Calculated properties

MgZnO2 in P4/mmm
functional: r²SCAN
conduction-band effective mass: 0.27 m₀

Na2Li4CoO4 in P42/nmc
functional: r²SCAN
D_calc: 2.78 g/cm³
formation energy ΔE_cp relative to the most competing phases: 175 meV per atom
atomization energy per atom: 3.77 eV/atom

Na2Ni3S4 in P1, No. 1
functional: r²SCAN
maximum on-site magnetic moment: 1.17 μ_B
saturation magnetisation μ_0M_s: 0.00 T
ferromagnetic stabilization energy relative to the lowest competing magnetic order: -24 meV per magnetic atom

Na2HgO2 in I4/mmm, No. 139
functional: vdW-DF-cx
remark: doubtful: it includes the strain energy of another functional's geometry
E_form: -1.22 eV/atom

W2Mo in I4/mmm
functional: PET-MAD-S 1.6 (machine-learned potential)
lowest ω_opt(Γ) (< 0 if imaginary): 135.0 cm⁻¹

rhombohedral LaOF in R-3m
functional: optB86b-vdW
cell volume per atom: 16.7 Å³/atom
experiment: volume 15.96 Å³/atom (diffraction)

WMoN2 in P-6m2, No. 187
functional: PET-OMAD-S (machine-learned potential)
E_form: -0.51 eV/atom

cubic Rb3Sb
functional: GW (G0W0@LDA)
calculated min. direct gap: 1.239 eV
experiment: band gap 1.0 eV (β)

cubic perovskite BaHfS3
functional: GW (G0W0@PBE)
calculated VBM–CBM gap: 1.32 eV

La2LuAl3 in P63/mmc
functional: r²SCAN
E_form: -0.44 eV/atom

zinc-blende AlSb, +1.5% (110) biaxial strain
functional: PBE+D3
cell volume per atom: 30.4 Å³/atom
experiment: unstrained AlSb (F-43m): volume 28.86 Å³/atom (diffraction)

fluorite-type AuAl2, -0.8% (110) biaxial strain
functional: EAM (force field)
lowest ω_opt(Γ) (< 0 if imaginary): 158.4 cm⁻¹

β-GaN
functional: PET-OMAD-S (machine-learned potential)
K_0: 180 GPa
experiment: GaN (hexagonal, P63mc): bulk modulus 188 GPa

Sb2S3 in Pnma, No. 62
functional: PBE+D3(BJ)
calculated min. direct gap: 1.203 eV
experiment: smallest direct gap 1.72 eV (single crystal, optical absorption)

Cs2PbBi2Te5 in R3m, No. 160
functional: r²SCAN
clamped-ion permittivity ε_∞ computed with the r2SCAN functional: 11.21

NdTaO4 in P2_1, No. 4
functional: r²SCAN
ion-clamped dielectric constant: 4.65
lowest optical phonon frequency ω_opt(Γ): 60 cm⁻¹
highest Γ-point phonon frequency including LO–TO splitting: 888 cm⁻¹
mean polar phonon frequency: 144 cm⁻¹
experiment: NdTaO4 (M-type fergusonite, I2/a, C2/c): electronic permittivity 4.57 (ceramic, 300 K, infrared reflectivity fit)

NaTl2CoCl6 in Fm-3m, No. 225, nonmagnetic calculation
functional: r²SCAN+rVV10
shear modulus G: 15.8 GPa
E: 40.9 GPa

PbMg(BO3)2 in R-3, No. 148, (10-14) slab
functional: r²SCAN+rVV10
surface semilocal ionization energy: 7.97 eV
depth of the conduction band minimum below the vacuum level in semilocal DFT: 5.39 eV

Sr2MnO4 in I4/mmm
functional: GGA-PBE
remark: not the ground state
maximum spin magnetic moment on a single atom: 2.636 μ_B
experiment: ordered moment 2.42 μB (K2NiF4 type, for Mn, along c, neutron diffraction)

MgTiOsSn in F-43m, No. 216
functional: r²SCAN
calculated VBM–CBM gap: 0.90 eV

rock-salt NiO
functional: r²SCANh
magnetic moment per atom: 0.00 μ_B/atom

UPd2In in Fm-3m, No. 225
functional: r²SCAN
magnetic moment per atom: 0.00 μ_B/atom

MgZn4Te5 in I-4, No. 82
functional: HSE
calculated VBM–CBM gap: 2.50 eV

LiZn4P3 in I-4m2, No. 119
functional: r²SCAN+rVV10
D_calc: 4.16 g/cm³
formation energy ΔE_cp relative to the most competing phases: 80 meV per atom
atomization energy per atom: 2.70 eV/atom